We ran r2SCAN meta-GGA on Sr3Al2NbO9 [P-3m1] and found that its formation energy per atom is -3.15 eV/atom.
We ran rVV10 on A-type praseodymium(III) oxide [P-3m1] and found that its formation energy per atom is -3.49 eV/atom. Experimentally, Pr2O3 (P-3m1) has a formation enthalpy of -3.784 eV/atom (La2O3 type, 298 K).
When NaIrO3 [Cmcm] is calculated with r2SCAN meta-GGA, the formation energy per atom is -1.19 eV/atom.
We ran r2SCAN meta-GGA on Ca2NiC4 [Ibam] and found that its formation energy per atom is -0.14 eV/atom.
When scheelite-type sodium lanthanum tungstate [I-4] is calculated with HSE06+D3, the formation energy per atom is -2.55 eV/atom.
When HfAl4C4 [P-3m1] is calculated with r2SCAN meta-GGA, the formation energy per atom is -0.40 eV/atom.
When Ag2(NH3)4SO4 [P-421c] is calculated with r2SCAN+rVV10, the formation energy per atom is -0.64 eV/atom.
When Sc2Pt3In5 [Cmc2_1] is calculated with r2SCAN meta-GGA, the formation energy per atom is -0.74 eV/atom.
We ran r2SCAN meta-GGA on Sr2MgAlB3O9 [P6_3/m] and found that its formation energy per atom is -2.83 eV/atom.
We ran DFT-LDA on AlB2N2P [P3m1] and found that its formation energy per atom is -0.70 eV/atom.
When CoNi3Si8 [Pm-3m] is calculated with r2SCAN meta-GGA, the formation energy per atom is -0.41 eV/atom.
We ran r2SCAN meta-GGA on tantalum diarsenide [Immm] and found that its formation energy per atom is -0.45 eV/atom.
When BaSr7Ti8O24 [Pm-3m] is calculated with r2SCAN meta-GGA, the formation energy per atom is -3.44 eV/atom.
We ran r2SCAN+U on Zn2CoPoO6 [C2/c] and found that its formation energy per atom is -1.29 eV/atom.
When RbNa2CuO2 [I4/mmm] is calculated with AM05, the formation energy per atom is -1.11 eV/atom.
When CaMgAu5 [I-4m2] is calculated with r2SCAN meta-GGA, the formation energy per atom is -0.57 eV/atom.
When NaZnInCl6 [P-31c] is calculated with r2SCAN+rVV10, the formation energy per atom is -1.60 eV/atom.
We ran r2SCAN meta-GGA on scandium antimonide [Pm-3m] (non-spin-polarized) and found that its formation energy per atom is -0.67 eV/atom. Experimentally, ScSb (Fm-3m) has a formation enthalpy of -224 kJ/mol (298 K, direct synthesis calorimetry).
We ran r2SCAN meta-GGA on Ag6ZnGa2 [C2/m] and found that its formation energy per atom is 0.02 eV/atom.
When SrPtSn [Pnma] is calculated with r2SCAN+rVV10, the formation energy per atom is -0.94 eV/atom.
We ran TM on Y2Co5P2 [P4/mmm] (remark: doubtful: it includes the strain energy of another functional's geometry) and found that its formation energy per atom is -0.56 eV/atom.
When trirutile iron tellurate is calculated with r2SCAN+U, the formation energy per atom is -1.51 eV/atom.
When C10H10F6BrN2P [C2/m] is calculated with DFT-LDA (remark: doubtful: it includes the strain energy of another functional's geometry), the formation energy per atom is -0.77 eV/atom.
When Mg3Nb2O8 [R-3m] is calculated with r2SCAN+D3(BJ), the formation energy per atom is -2.94 eV/atom.